Simulation summary

crystal & symmetry & system & expt. & method & computed band gap [eV] \\
\hline
tetradymite-type Bi2Te2Se & R-3m & - & band gap 0.3 eV & r²SCAN+D4 & 0.6 \\
monoclinic SrGeSeS & P2₁/c & - & - & r²SCAN+rVV10 & 1.8 \\
rhombohedral W₂Ba₃O₉ & R3̄c & - & - & DD-r²SCANH with spin-orbit coupling & 6.1 \\
trigonal LiRb₃Sb₄O₁₂ & P3 & - & - & DFT-r2SCAN & 2.3 \\
rhombohedral UCaO₄ & - & - & - & DD-r²SCANH with spin-orbit coupling & 3.9 \\
HfTcSb & Pnma & - & - & DFT-r2SCAN & 0.0 \\
Ag2RuNbO6 & C2 & - & - & DFT-HSE06 & 2.2 \\
SrFe2As2 & - & (101) film, about 8 Å thick, with Bi for the outermost As & - & DFT-PBE & 0.0 \\
AlN & - & - & band gap 6.2 eV (adamantine, 300 K) & mBJ & 5.3 \\
orthorhombic VMgLiO₄ & Cmcm & - & band gap 3.43 eV (powder, UV-Vis diffuse reflectance) & DFT-HSE06 & 4.9 \\
cubic Sn₄Ni₄Zr₃Hf & P4̄3m & - & - & DFT-PBEsol & 0.5 \\
wurtzite BeO & - & - & band gap 10.6 eV & HSEsol & 9.4 \\
hexagonal Sn₅Ni₃Cs & P6/mmm & - & - & DFT-r2SCAN & 0.0 \\
trigonal SnSb₂O₆ & P3̄1m & - & - & DFT-HSE06 & 2.5 \\
trigonal Bi₂Cs₃Cl₉ & P3̄m1 & - & Bi2Cs3Cl9 (Pnma): optical gap 3.02 eV (UV-vis absorption) & DD-r²SCANH with spin-orbit coupling & 3.9 \\
monoclinic Fe₂Mn₂GeN₅ & C2 & - & - & DFT-r2SCAN & 0.0 \\